Computed values

formula & space group & case & theory & remark & result & observed \\
\hline
C₅H₈NO₃PSe & P2₁/c & - & r²SCAN+D4 & - & computed direct band gap 2.334 eV & - \\
KLuTe2 & R-3m & on the lattice of KSmTe2 & HSE & - & computed direct band gap 3.117 eV & - \\
BiI₆Rh & C2 & uniaxially strained by -2.25% along [100], zero transverse strain & AK13 & - & computed direct band gap 1.565 eV & - \\
1T-platinum disulfide & - & - & HSE06+D3 & - & computed direct band gap 1.697 eV & - \\
RbScTe₂ & P3̄m1 & - & HSE12s & - & computed direct band gap 2.035 eV & - \\
Mg3V2O8 & Cmce & +1.5% biaxial strain in the (100) plane & HSE & - & computed direct band gap 4.937 eV & unstrained Mg3V2O8 (Cmce): optical gap = 3.85 eV (fundamental absorption boundary, optical absorption) \\
Cd₃Hg₂STe₄ & R3m & - & HISS & - & computed direct band gap 0.946 eV; hole effective mass (harmonic mean over directions) 0.176 m_e & - \\
rock-salt YN & Fm-3m & +1.5% biaxial strain in the (001) plane & WC & doubtful: the gap is so narrow that the bands may be crossed or inverted & computed direct band gap 0.472 eV & unstrained YN (Fm-3m): smallest direct gap = 1.45 eV (powder, optical absorption edge) \\